{"compound": "InAgTe2", "space_group": "#160", "method": "HSE06 hybrid DFT", "cell volume per atom [Å³ per atom]": 34, "measured": "InAgTe2 (I-42d): volume 33.02 Å³/atom (diffraction)"}
{"compound": "Mg2PO4Cl", "space_group": "#33", "system": "conduction-band electrons", "method": "HSE06 + SOC", "Seebeck coefficient at room temperature and a carrier concentration of 1e+18 cm⁻³ [μV/K]": -383, "Seebeck coefficient at room temperature and a carrier concentration of 1e+19 cm⁻³ [μV/K]": -194, "Seebeck coefficient at room temperature and a carrier concentration of 1e+20 cm⁻³ [μV/K]": -59}
{"compound": "NaIrSn2", "space_group": "Cmcm", "method": "rev-vdW-DF2", "cell volume per atom [Å³ per atom]": 22}
{"compound": "zinc-blende CdS", "system": "sheared by +1.5% between the [110] and [001] axes", "method": "r2SCAN meta-GGA", "energy difference ΔE with respect to the unstrained lattice [meV atom⁻¹]": 0.472, "σ_shear [GPa]": 0.387}
{"compound": "ZnAg2SiSSe3", "space_group": "#8", "system": "under biaxial strain of +2.4% in the (001) plane", "method": "r2SCAN meta-GGA", "cell volume per atom [Å³ per atom]": 24}
{"compound": "Ga2Cu2PdNiTi2", "space_group": "#115", "method": "r2SCAN meta-GGA", "ΔH_f [eV atom⁻¹]": -0.5}
{"compound": "SnPd2Ca", "space_group": "#194", "system": "(10-10) surface, 3.9 Å thick film", "method": "HSE06 hybrid DFT", "remark": "doubtful", "electron work function [eV]": 3.5}
{"compound": "Ca5V3O13", "space_group": "P-1", "method": "r²SCAN+U", "modulus of rigidity [GPa]": 32, "E-modulus [GPa]": 84}
{"compound": "LiICl4", "space_group": "#14", "method": "r²SCAN+rVV10", "formation energy relative to the convex hull [meV atom⁻¹]": 34, "cohesive energy [eV atom⁻¹]": 2.30, "ρ_calc [g/cm3]": 3.01, "energy of formation including the spin-orbit interaction [eV atom⁻¹]": -0.913}
{"compound": "W3Ta", "space_group": "#65", "method": "r2SCAN meta-GGA", "mean net atomic charge of Ta from Bader analysis [e]": 0.48, "mean net atomic charge of W from Bader analysis [e]": -0.16}
{"compound": "ZnCuNiSr", "space_group": "#160", "method": "HSE06 hybrid DFT", "ΔH_f [eV atom⁻¹]": -0.1}
{"compound": "Pt4PdY2Si3", "space_group": "#115", "method": "r2SCAN meta-GGA", "plasma frequency [eV]": 4.35, "Fermi-surface rms average of v_F [×10⁵ m/s]": 5.09, "bulk resistivity × electron mean free path [×10⁻¹⁶ Ω m²]": 13.8, "min. plasma freq. [eV]": 2.63, "highest plasma frequency ω_p in any direction [eV]": 5.00, "ρλ along the most favorable axis [×10⁻¹⁶ Ω m²]": 10.3}